Task: estimate the r2SCAN+rVV10 result for Ba2RuIrGe2 (P-4m2).
Answer: quadrupole coupling size (Ge) 5.00 MHz and highest NQR line (Ge) 0.778 MHz

Q: What does r2SCAN meta-GGA give for the Li-Hg-Bi compound Li₄Hg₃Bi (#139)?
A: The absorption of a small sphere in water (400 to 700 nm) is 13 μm²/μm³ and the absorption of a small sphere in water (700 to 1350 nm) is 3.0 μm²/μm³.

Task: estimate the r2SCAN meta-GGA result for Zn₂SnSiN₄ (#31) (at a temperature of 300 K).
Answer: lattice thermal conductivity 38 W/(m K), isotopically pure lattice thermal conductivity 41 W/(m K), lattice thermal conductivity in 100 nm grains 11 W/(m K), lattice thermal diffusivity 15 mm²/s, isochoric heat capacity 2.46 MJ/(m³ K) and heat capacity weighted anharmonic linewidth percent of frequency 0.70

Task: estimate the HSE06 hybrid DFT result for Gd₂GeCl₂ (#164).
Answer: calculated least direct gap 0.45 eV

Task: estimate the r2SCAN meta-GGA result for the barium magnesium vanadium oxide BaMg₂V₂O₈ (#142) (at a temperature of 600 K).
Answer: frequency below which heat is carried in 100 nm grains (50%) 63 cm-1 and frequency below which heat is carried in 100 nm grains (90%) 311 cm-1

Task: estimate the r2SCAN meta-GGA result for the barium calcium osmium oxide Ba₂CaOsO₆ (#225).
Answer: field gradient Vzz (Ba) 0.00 ×10²¹ V/m², field gradient Vzz (Ca) 0.00 ×10²¹ V/m², field gradient Vzz (Os) 0.00 ×10²¹ V/m², field gradient Vzz (O) 3.60 ×10²¹ V/m², field gradient's asymmetry (O) 0.00 and quadrupole coupling size (O) 2.23 MHz

Q: What does r2SCAN meta-GGA give for the lanthanum palladium germanide La₅Pd₂Ge (#140)?
A: The magnetisation is 0.020 T and the spin polarisation at Fermi level is 11 %.

Task: estimate the r2SCAN meta-GGA result for the yttrium zirconium iridium germanide Y₂ZrIr₄Ge₃ (#115).
Answer: shear modulus 50.3 GPa, Young's modulus 137 GPa, Poisson ratio 0.36, density 11.3 g/cm³, hydrostatic bulk modulus 167 GPa and universal anisotropy index 0.79

Measurements on KCd(OCN)3 (Pnma) find a density of 2.65 g/cm³.
Task: estimate the r2SCAN meta-GGA result for KCd(OCN)₃ (#62).
Answer: energy above hull 63 meV/atom, cohesive energy 5.14 eV/atom and density 2.73 g/cm³

Task: estimate the r2SCAN meta-GGA result for the palladium aluminum silicide Pd₇Al₂Si₂ (#44).
Answer: reflectance (450 nm) 49 %, reflectance (550 nm) 54 %, reflectance (633 nm) 54 % and reflectance (650 nm) 54 %

Task: estimate the r2SCAN+rVV10 result for Pb3OSeS (P21/m).
Answer: calculated least direct gap 1.47 eV and calculated band gap with spin-orbit coupling 0.87 eV

Task: estimate the r2SCAN+rVV10 result for a-Hf₁₈.₅Si₁₀.₃Lu₅.₅O₆₅.₈ (remark: a learned potential made the glass).
Answer: density 7.309 g/cm³, Young's modulus 116.336 GPa, mean coordination of the cations 5.631, mean bond length 2.035 Å and formation energy -3.491 eV/atom

Task: estimate the r2SCAN meta-GGA result for K₃NbTe₂S₂ (#42).
Answer: r2SCAN gap without the coupling 1.62 eV

Measurements on Sr4(CN2)N2 (Pnma) find a volume of 18.72 Å³/atom (150 K, diffraction).
Q: What does r2SCAN meta-GGA give for Sr4(CN2)N2 (Pnma)?
A: The volume is 19 Å³ per atom.

Q: What does r2SCAN+U give for the calcium magnesium iron oxide CaMg₃₀FeO₃₂ (#123)?
A: The electron mass (in the ab plane) is 2.7 m_e and the electron mass (along c) is 1.9 m_e.

Q: What does r2SCAN meta-GGA give for MgZn₂SeO₆ (#15)?
A: The quadrupole coupling size (Zn) is 9.37 MHz, the highest NQR line (Zn) is 2.51 MHz, the field gradient Vzz (Se) is -4.68 ×10²¹ V/m² and the field gradient's asymmetry (Se) is 0.08.

Q: What does r2SCAN meta-GGA give for the Ni-Pt-Cu-Ga compound NiPtCuGa (#216)?
A: The reflectance (450 nm) is 52 %, the reflectance (550 nm) is 55 %, the reflectance (633 nm) is 51 % and the reflectance (650 nm) is 52 %.

Q: What does DFT (PBEsol) give for the Rh-Ni-Pt-Al compound Rh₄NiPtAl₆ (#139) (remark: without LO-TO splitting)?
A: The highest zone-center phonon frequency is 376 cm⁻¹.

Task: estimate the r2SCAN+rVV10 result for C₆H₂₀CuN₄O₆ (#2).
Answer: nearest neighbours (H–O) 0.98 Å, nearest neighbours (N–H) 1.02 Å, nearest neighbours (H–C) 1.09 Å, nearest neighbours (C–O) 1.25 Å and nearest neighbours (N–Cu) 2.00 Å

Q: What does r2SCAN meta-GGA give for MgAu6In (Amm2)?
A: The field gradient Vzz (Mg) is -0.29 ×10²¹ V/m², the field gradient's asymmetry (Mg) is 0.00, the quadrupole coupling size (Mg) is 1.38 MHz, the highest NQR line (Mg) is 0.415 MHz, the field gradient Vzz (In) is -0.55 ×10²¹ V/m² and the field gradient's asymmetry (In) is 0.59.

Q: What does r2SCAN meta-GGA give for the Ba-Pt-Cu-Al compound Ba₂PtCuAl₄ (#38)?
A: The absorption of a small sphere in water (400 to 700 nm) is 23 μm²/μm³ and the absorption of a small sphere in water (700 to 1350 nm) is 7.5 μm²/μm³.

Task: estimate the r2SCAN + SOC result for holes in KTbGeS4 (P21).
Answer: Seebeck coefficient at 300 K (doping 1e+18 per cm³) 571 μV/K, Seebeck coefficient at 300 K (doping 1e+19 per cm³) 374 μV/K, Seebeck coefficient at 300 K (doping 1e+20 per cm³) 184 μV/K and Seebeck coefficient at 300 K (doping 1e+21 per cm³) 39 μV/K

Task: estimate the r2SCAN + SOC result for holes in Sr2Sn (Pnma) (remark: The undoped crystal's own electrons and holes change the coefficient by 10 μV/K or more up to 10¹⁸ per cm³ at 600 K and up to 10¹⁹ at 900 K, and the second set's often at heavier doping and lower temperature too. Those values, of which some even have their sign reversed, hang on the gap, and on giving electrons and holes the same relaxation time. r2SCAN usually makes a gap too narrow. HSE06 gives these bands a gap of 0.57 eV).
Answer: Seebeck coefficient at 600 K (doping 1e+18 per cm³) 362 μV/K, Seebeck coefficient at 600 K (doping 1e+19 per cm³) 363 μV/K, Seebeck coefficient at 600 K (doping 1e+20 per cm³) 182 μV/K and Seebeck coefficient at 600 K (doping 1e+21 per cm³) 66 μV/K

Q: What does r2SCAN meta-GGA give for palmierite-type Ba3Nb2O8 (R-3m)?
A: The shear modulus is 27.5 GPa, the Young's modulus is 73.4 GPa, the Poisson ratio is 0.33, the density is 5.32 g/cm³, the hydrostatic bulk modulus is 69.8 GPa and the universal anisotropy index is 0.63.

Task: estimate the r2SCAN+rVV10 shifted to the HSE06 gap result for Ba6N2Te3 (R-3c).
Answer: calculated onset above band gap 0.18 eV, onset of direct absorption at 10 per μm 2.86 eV, direct absorption at 589 nm 0.00 per μm and efficiency of an ideal solar cell 0.5 μm thick by direct absorption 10.3 %

Task: estimate the r2SCAN + SOC result for n-type conduction in double perovskite Ba₂LuTaO₆.
Answer: Seebeck coefficient at 900 K (doping 1e+18 per cm³) -728 μV/K, Seebeck coefficient at 900 K (doping 1e+19 per cm³) -530 μV/K, Seebeck coefficient at 900 K (doping 1e+20 per cm³) -335 μV/K and Seebeck coefficient at 900 K (doping 1e+21 per cm³) -159 μV/K

Q: What does DD-RSH-CAM give for a substitutional F impurity at the O site in tungsten oxide WO₃ (#113) (Wyckoff 4e, x = 0.24, y = 0.74, z = 0.51) (remark: further charges may be stable; The perfect crystal gains by a distortion that a defect or a carrier set off in another calculation, so it is probably unstable at 0 K, and these numbers are for the undistorted form)?
A: The transition level above valence band (+1/0) is 3.38 eV and the transition level below conduction band (+1/0) is 0.01 eV.

Task: estimate the r2SCAN meta-GGA result for the Sr-Mg-Zn compound Sr₈MgZn₂ (#12).
Answer: net magnetic moment 0.0 μB per atom

Task: estimate the r2SCAN shifted to the HSE06 gap result for RbGaBP₂O₈(OH) (#14).
Answer: onset of direct absorption at 1 per μm 7.72 eV, calculated onset above band gap 0.81 eV, onset of direct absorption at 10 per μm 8.57 eV, direct absorption at 589 nm 0.00 per μm and efficiency of an ideal solar cell 0.5 μm thick by direct absorption 0.0 %

Task: estimate the r2SCAN meta-GGA result for the (110) surface of AuBe5-type ZrNi5 (F-43m) (ending in half a plane of Ni over ZrNi3).
Answer: work function 4.2 eV

Q: What does r2SCAN+rVV10 give for the TaTe₄(110)/cubic ZnS(110) interface (remark: this method failed a lab check: work of separation)?
A: The work of separation is 0.275 J/m².

Q: What does r2SCAN+rVV10 give for a-Si₀.₃₈B₀.₁₂C₀.₅:H (8 at.% H, 2.698 g/cc) (remark: a learned potential made the glass)?
A: The pressure is -4.0 GPa.